Calculated properties

1. Ag2 Ge1 Hg1 S3 Te1 (P1): r²SCANh electronic permittivity 7.54, lowest optical vibration at Γ 20 cm⁻¹, highest vibration at Γ, with the longitudinal shift 385 cm⁻¹
2. β-molybdenum disilicide, manganese substituting for silicon, on 1 of 18 sublattice sites: r2SCAN (remark: doubtful: the moment doesn't fit the electron count, so bands are partly filled on this k-mesh) net spin moment of the cell 3.977 μB, largest spin moment on one atom 3.641 μB
3. lithium barium gallium selenide LiBa₄Ga₅Se₁₂ (P4̄2₁c): r2SCAN volume 28.1 Å³/atom [measured: volume = 27.35 Å³/atom (93 K, diffraction)]
4. Ge1 Mo1 N4 Na2 (I4̄), +0.8% axial strain in the [001] direction: r2SCAN (remark: without LO-TO splitting) highest zone-center phonon 974 cm-1
5. intermetallic CaAg₂Ga (Pnma): r2SCAN density of states within about 0.4 eV of the Fermi level 0.333 states/eV per atom
6. C1 N2 Ti1 W2 (P3m1): PET-OMat-S (machine-learned potential) volume 10.3 Å³/atom
7. intermetallic TiCrPt₆ (P4/mmm): r2SCAN magnetisation 0.32 T, spin polarisation at Fermi level 36 %
8. intermetallic YAg₂ (I4/mmm), Ag and Y on each other's sites, charge: 0: r2SCAN energy to exchange two nearby atoms 2.16 eV
9. Ca1 Ge1 O4 (P1): r2SCAN largest atomic moment 0.59 μB, magnetisation 0.02 T
10. Sc2GeO5 (C2/c): G₀W₀@r²SCAN computed least direct gap by G0W0, before the exciton 7.18 eV
11. C₄H₇K₃O₁₂P₂ (P1̄): r²SCAN+rVV10 shifted to the HSE06 gap refractive index at long wavelengths 1.52, electronic permittivity 2.32, refractive index at 589 nm 1.53, birefringence at long wavelengths 0.094, birefringence at 589 nm 0.098, Abbe number 75
12. C₂₆H₃₀O₁₀ (P1̄): r²SCAN+rVV10 energy above hull 216 meV/atom, cohesive energy 4.85 eV/atom, density 1.48 g/cm³
13. Ba(NO3)Cl (Pnma), Dy on Ba's site: HSE06 (remark: further charges may be stable; 4f levels left out) transition level above valence band (+1/-1) 3.65 eV, transition level below conduction band (+1/-1) 1.24 eV
14. Sr3In2Al2 (C2/m): r2SCAN plasma frequency 2.77 eV, rms Fermi velocity 4.85 ×10⁵ m/s, resistivity times mean free path 32.9 ×10⁻¹⁶ Ω m², lowest plasma frequency 1.39 eV, highest plasma frequency 4.15 eV, resistivity times mean free path along best axis 15.6 ×10⁻¹⁶ Ω m²
15. C₃₆H₃₄N₄O₄ (P1̄): r²SCAN+rVV10 hole mass (at 16° from the normal to the ac plane) 1.4 m_e, hole mass (at 5° from [101]) 3.4 m_e, hole mass (at 18° from [11−1]) 15 m_e
16. C₁₁H₁₆N₄O₅ (P2₁): r²SCAN+rVV10 volume 8.7 Å³/atom